CsNaPaBr6 (P-31c)
functional: r2SCAN+rVV10
mean Bader charge (Cs): 0.88 e
mean Bader charge (Na): 0.88 e
mean Bader charge (Pa): 2.34 e
mean Bader charge (Br): -0.68 e

melt-quenched amorphous Hf21.6Ti6.5Al6.2O65.6
functional: r2SCAN+rVV10
remark: a learned potential made the glass; this method failed its lab check; its conductivities tend to be low
Allen-Feldman thermal conductivity at 300 K: 0.876 W/(m K)
thermal diffusivity at 300 K: 0.339 mm²/s

Lu2Sn2O7 (Fd-3m)
functional: PBEsol ΔSCF, scaled to measurement
estimated energy of Ce³⁺'s lowest 4f-5d absorption: 3.14 eV

Mg2Pd4SnBi (R-3m)
functional: r2SCAN
plasma frequency: 5.90 eV
rms Fermi velocity: 8.53 ×10⁵ m/s
resistivity times mean free path: 12.2 ×10⁻¹⁶ Ω m²
lowest plasma frequency: 5.89 eV
highest plasma frequency: 5.90 eV
resistivity times mean free path along best axis: 12.1 ×10⁻¹⁶ Ω m²